Calculated properties

r2SCAN+U and HSE06 run on BaMoB2O6 [P-1] finished: strongest infrared line = 1174 cm-1, strongest infrared line's intensity = 4084 km/mol, total infrared intensity = 11914 km/mol, highest polar longitudinal frequency = 1427 cm-1
isotropic Eliashberg theory in r2SCAN run on Sc2B2C [R-3m], spin-orbit: if heavy finished: superconducting temperature by isotropic Eliashberg theory = 0.5 K
PET-OMAD-S (machine-learned potential) run on titanium molybdenum aluminum carbide TiMo5Al2C4 [P3m1] finished: lowest optical phonon at the zone centre (negative if imaginary) = 60.34 cm⁻¹
DD-RSH-CAM with spin-orbit coupling run on Pd3P2S8 [P-3m1], on the r2SCAN+rVV10 structure finished: calculated least direct gap = 3.47 eV
r2SCAN meta-GGA run on zincblende GaN finished: volume = 11.4 Å³ per atom [measured: GaN (P63mc): volume = 11.52 Å³/atom (diffraction)]
r2SCAN meta-GGA run on francium thorium fluoride Fr2ThF6 [Immm] finished: mean electron mass = 0.46 electron masses
r2SCAN meta-GGA run on yttrium bismuth oxide YBiO3 [C2/c] finished: energy above hull = 51 meV/atom, cohesive energy = 5.53 eV/atom, density = 7.02 g/cm³, formation energy with spin-orbit coupling = -2.467 eV/atom
PET-OMAD-S (machine-learned potential) run on cadmium mercury sulfide CdHgS2 [Cmmm] finished: volume = 26.3 Å³ per atom
r2SCAN meta-GGA run on calcium platinum germanide CaPtGe2 [Cmcm] finished: mean Bader charge (Ca) = 1.44 e, mean Bader charge (Pt) = -1.30 e, mean Bader charge (Ge) = -0.07 e
r2SCAN meta-GGA run on Ti2CH [R-3m] finished: energy of formation = -0.77 eV per atom
r2SCAN meta-GGA run on potassium sodium indium chloride KNa2InCl6 [R-3] finished: calculated band gap = 4.38 eV
PBEsol+DMFT run on Ni2SiO4 spinel finished: largest lasting moment of a d shell in the paramagnet = 1.877 μB, largest instantaneous moment of a d shell = 1.909 μB
DFT (PBEsol) run on rhombohedral BaTiO3 [R3m], +0.5% uniaxial strain along [11-20] (remark: without LO-TO splitting) finished: top optical phonon = 512 cm⁻¹ [measured: unstrained BaTiO3 (R3m): highest zone-centre phonon = 522 cm⁻¹ (single crystal, Raman scattering)]
r2SCAN shifted to the HSE06 gap run on CuBiOTe [P4/nmm] finished: refractive index at 589 nm (across c) = 4.09, refractive index at 589 nm (along c) = 4.25
r2SCAN meta-GGA run on Ta3W5 [P4/mmm] finished: electrons per atom (filled shells, Ta 5d) = 4.0, band centre from the Fermi level (filled shells, Ta 5d) = -2.29 eV, electrons per atom (filled shells, W 5d) = 5.0, band centre from the Fermi level (filled shells, W 5d) = -2.35 eV
r2SCAN meta-GGA run on Y10Ge3Si3 [P-62m] finished: electrons per atom (filled shells, Si 3p) = 3.2, band centre from the Fermi level (filled shells, Si 3p) = -2.12 eV
r2SCAN+rVV10 run on a-(In2O3)0.307(ZnO)0.353(SnO2)0.34 (remark: a learned potential made the glass) finished: density = 6.563 g/cm³, Young's modulus = 108.233 GPa, mean coordination of the cations = 5.357, mean bond length = 2.096 Å, formation energy = -1.728 eV/atom
r2SCAN+rVV10 run on Sr4Ba2As3F2 [I4/mmm] finished: volume = 28.2 Å³ per atom
r2SCAN+U run on iron molybdenum oxide Fe3MoO6 [P-1] finished: volume = 10.6 Å³ per atom
r2SCAN meta-GGA run on Pu3Pb intermetallic [Pm-3m] finished: interband ε2 (0.5 eV) = 32, interband ε2 (0.75 eV) = 29, interband ε2 (1 eV) = 34, interband ε2 (1.25 eV) = 30, interband ε2 (1.5 eV) = 31, interband ε2 (2 eV) = 27
HSE06 with spin–orbit coupling run on silver cadmium indium sulfide AgCdInS3 [Cm] finished: undoped Seebeck coefficient (best conducting, 900 K) = -152 μV/K, undoped Seebeck coefficient (second, 900 K) = -595 μV/K, undoped Seebeck coefficient (third, 900 K) = -742 μV/K
r2SCAN+rVV10 run on orthorhombic PtSi(011)/trigonal BaZnO2(10-10) (remark: this method failed a lab check: work of separation) finished: work of separation = 2.58 J/m²
r2SCAN+rVV10 run on amorphous Al73Ta27 oxide (remark: a learned potential made the glass) finished: electronic dielectric constant = 3.27, static dielectric constant = 10.7
r2SCAN+rVV10 run on TaTeCl9 [C2/c] finished: volume = 28.0 Å³ per atom
r2SCAN+rVV10 run on Sb4Te3Se3 [Cm] finished: shear modulus = 20 GPa, Young's modulus = 50 GPa
r2SCAN meta-GGA run on HfTaMn2 intermetallic [P4/mmm] finished: energy of formation = -0.05 eV per atom
r2SCAN meta-GGA run on erbium cobalt telluride Er5Co2Te2 [Cmcm] finished: nearest neighbours (Co–Co) = 2.36 Å, nearest neighbours (Er–Co) = 2.78 Å, nearest neighbours (Er–Te) = 3.12 Å
a dielectric-dependent hybrid with spin–orbit coupling run on NaTaxNb1−xO3 (x = 0.75)/BiGaxSc1−xO3 (x = 0.5) heterostructure, strained to NaTa0.75Nb0.25O3 (001) (remark: this method failed a lab check: barrier for electrons) finished: electron barrier from the first layer into the second = 0.382 eV
r2SCAN+U run on nickel iron oxide Ni7Fe22O40 [P-1] finished: density = 5.18 g/cm³, energy above competing phases = 10 meV/atom
HSE06+D3 run on B2BrI5 [Pm], at 2 GPa finished: lowest optical phonon at the zone centre (negative if imaginary) = 33.44 cm⁻¹
HSE06 hybrid DFT run on Fe9Al7In5 intermetallic [P1] finished: net moment = 1.03 μB per atom
DFT (PBEsol) run on scandium indium gallium nitride Sc2In2GaN5 [Immm], (0 1 0) surface, thickness t = 9.1 Å finished: calculated band gap = 0.80 eV